DFT results

Q: What does HSE06 give for Ir8Ga (I4/mmm)?
A: The DOS within ~0.2 eV of EF is 0.751 states/eV per atom.

Task: estimate the HSE06 result for Sr2EuNb4O8Te (P21/m).
Answer: calculated Eg 1.67 eV

Task: estimate the r2SCAN+rVV10 with HSE06 band edges result for lanthanum yttrium oxide (100) contacted by palladium (110) (remark: this method failed a lab check: a barrier's change between two metals on one substrate).
Answer: electron injection barrier 3.64 eV and hole injection barrier 2.72 eV

Q: What does r²SCAN give for orthorhombic Sc2ZrPd5 (Pbam)?
A: The resistivity × MFP, worst axis is 20.2 ×10⁻¹⁶ Ω m².

Task: estimate the r2SCAN+rVV10 result for silicon-hydrogen glass (88 at.% Si and 12 at.% H, 2.372 g/cc) (remark: a learned potential made the glass).
Answer: E-modulus 115.244 GPa, mean nearest-neighbour bond distance 2.331 Å, energy of formation 0.250 eV per atom and pressure 3.973 GPa

Q: What does r2SCAN+rVV10 give for triclinic CsAuBr6 (P-1)?
A: The mean net atomic charge of Cs from Bader analysis is 0.85 e, the mean net atomic charge of Au from Bader analysis is 0.55 e and the mean net atomic charge of Br from Bader analysis is -0.23 e.

Task: estimate the r²SCAN result for monoclinic CaP2N4 (Cc) (at T = 300 K).
Answer: κL 7.1 W/(m K), lattice contribution to thermal conductivity in the isotopically pure limit 7.1 W/(m K), lattice thermal conductivity at a grain size of 100 nm 5.0 W/(m K), phonon thermal diffusivity 3.4 mm²/s, isochoric heat capacity Cv 2.10 MJ/(m³ K) and heat-capacity-weighted anharmonic linewidth (% of frequency) 1.2

Task: estimate the r2SCAN+rVV10 result for cubic Fr2RbTlCl6 (Fm-3m).
Answer: electron density-of-states effective mass 0.60 m0, effective conduction band density of states (300 K) 1.2e+19 cm^-3, gap to the next-higher conduction band 2.78 eV, mh* 2.9 m0, valence-band density-of-states effective mass 17 m0 and 300 K effective density of valence-band states NV 1.7e+21 cm^-3

Q: What does HSE06 give for the Sr-Sr pair (SrLa–SrLa) in hexagonal lanthanum oxide (P-3m1) (remark: the host may rearrange around Sr_La–Sr_La(0))?
A: The ε(0/2-) − Ev is 1.22 eV and the Ec − ε(0/2-) is 4.08 eV.

Task: estimate the r2SCAN with HSE06 band edges result for a La vacancy defect (VLa) in rhombohedral La3YO6 (R-3) (optimal growth conditions for forming the defect).
Answer: formation energy ΔEf with the Fermi level at the center of the bandgap 1.65 eV

Task: estimate the HSE06 result for antisite Si on the O site (SiO) in O-Si glass (33.3 at.% Si, balance O) (arithmetic mean over sites) (remark: this method missed its lab check; a learned potential made the glass; HSE06 spreads holes too much in silica).
Answer: vertical transition level (0 → +1) relative to the valence band maximum 2.20 eV, energy separation from the vertical 0 → +1 level up to the conduction band edge 5.29 eV, vertical transition level (-1 → 0) relative to the valence band maximum 4.46 eV, energy separation from the vertical -1 → 0 level up to the conduction band edge 3.03 eV, vertical transition level (-2 → -1) relative to the valence band maximum 5.49 eV and energy separation from the vertical -2 → -1 level up to the conduction band edge 2.00 eV

Q: What does r2SCAN+rVV10 give for triclinic Ag2CrCl6 (P-1)?
A: The density ρ is 3.91 g cm⁻³, the E_hull (compound itself excluded from the hull) is 33 meV/atom and the energy of cohesion is 3.01 eV per atom.

Q: What does r²SCAN give for NiCN2 (P63/mmc)?
A: The conduction-band effective mass is 1.50 m0.

Task: estimate the r²SCAN result for tetragonal ScTa2Al4 (I4/mmm).
Answer: plasma frequency ωp 3.91 eV, vF,rms 5.49 ×10⁵ m/s, ρλ 18.2 ×10⁻¹⁶ Ω m², minimum plasma frequency 3.82 eV, largest principal plasma frequency 4.10 eV and ρ × λ (best axis) 17.1 ×10⁻¹⁶ Ω m²

Task: estimate the r²SCAN result for the (10-10) surface plane of trigonal Na2BaMg(PO4)2 (P-3) (a half-occupied layer of BaMg termination above O).
Answer: γ_surf 1.06 J m⁻²

Q: What does r²SCAN give for tetragonal Pd4Pt5Sn4 (I4/m)?
A: The calculated SOC-corrected band gap is 0.00 eV.

Task: estimate the r²SCAN result for ThMn12 (I-4m2).
Answer: Th 6d electron count per atom (filled states) 3.6, EF-referenced center of mass of the occupied Th 6d partial DOS -2.20 eV, Th 5f electron count per atom (filled states) 0.5, EF-referenced center of mass of the occupied Th 5f partial DOS -1.65 eV, Mn 3d electron count per atom (filled states) 5.6 and EF-referenced center of mass of the occupied Mn 3d partial DOS -3.27 eV

Task: estimate the r²SCAN result for tetragonal Na2LiPO4 (I-42m).
Answer: wavenumber of the lowest-lying optical phonon at the Brillouin zone centre (negative if imaginary) 132.4 cm^-1, average ε∞ 2.266, direction-averaged n(0) 1.505 and birefringence Δn (ne − no) -0.007

Task: estimate the r²SCAN result for TaGaAl2 (I4/mmm).
Answer: net magnetic moment μ 0.00 μB/atom

Q: What does r2SCAN+rVV10 give for PaSe2BrCl (P-1)?
A: The Pa 6d electron count per atom (filled states) is 2.4, the Pa 5f electron count per atom (filled states) is 1.8, the occupied Pa 5f band centre relative to the VBM is -1.52 eV, the Se 4p electron count per atom (filled states) is 4.1, the occupied Se 4p band centre relative to the VBM is -3.54 eV and the Br 4p electron count per atom (filled states) is 5.2.

Q: What does r²SCAN give for monoclinic NaIn(AsO4)F (C2/c)?
A: The conduction-band effective mass is 0.42 m0.

Q: What does PBEsol give for rhombohedral LaHgSbS (R-3m)?
A: The formation energy is -1.09 eV per atom.

When Ca2Nb2O7 (P21) is measured, the formation enthalpy is -3346 kJ/mol (298.15 K).
Task: estimate the r²SCAN result for pyrochlore calcium pyroniobate.
Answer: formation energy -3.16 eV per atom

Task: estimate the r2SCAN+D4 result for the (010) surface of TaMoS4 (Pm).
Answer: workfunction 5.16 eV

Task: estimate the r²SCAN result for tetragonal LaYMg2 (P4/mmm).
Answer: free-carrier plasma energy without interband screening 2.75 eV, minimum principal-axis bare plasma energy ħω_p,min 2.66 eV, lowest plasmon energy 11.00 eV, −ε1/ε2 at 633 nm 0.41, αs (opaque sample) 40 % and visible light transmittance of a 10 nm film 29 %

Task: estimate the r²SCAN result for cubic MnRhIrGa (F-43m).
Answer: calculated SOC-corrected band gap 0.00 eV

Q: What does r2SCAN+U+rVV10 give for monoclinic MoC3OS2Cl7 (Pc)?
A: The conduction-band effective mass is 5.60 m0.

Task: estimate the r²SCAN result for monoclinic KBiP4O12 (P21).
Answer: conduction-band effective mass 2.50 m0

Task: estimate the r2SCAN+rVV10 result for amorphous Si–La–O (30.2 at.% Si, 3.7 at.% La and 66 at.% O) (remark: a learned potential made the glass).
Answer: site-averaged La Born charge 3.68 e, site-averaged O Born charge -1.70 e and site-averaged Si Born charge 3.27 e

Experiment gives CrB (Cmcm) a bulk modulus of 269 GPa (powder, X-ray diffraction under hydrostatic compression).
Task: estimate the r²SCAN result for orthorhombic chromium monoboride.
Answer: logarithmic volume derivative of the magnetic moment 7.44 and bulk modulus under hydrostatic loading 282 GPa

Q: What does r2SCAN+rVV10 with HSE06 band edges give for a substitutional Mn impurity at the Ga site (MnGa) in tetragonal Ag2InGaSe4 (I-4) (remark: further charges may be stable)?
A: The number of unpaired electrons in the 0 charge state is 4 and the number of unpaired electrons in the -1 charge state is 5.

Q: What does N12 give for MgTiZn (P4/nmm)?
A: The wavenumber of the lowest-lying optical phonon at the Brillouin zone centre (negative if imaginary) is 97.99 cm^-1.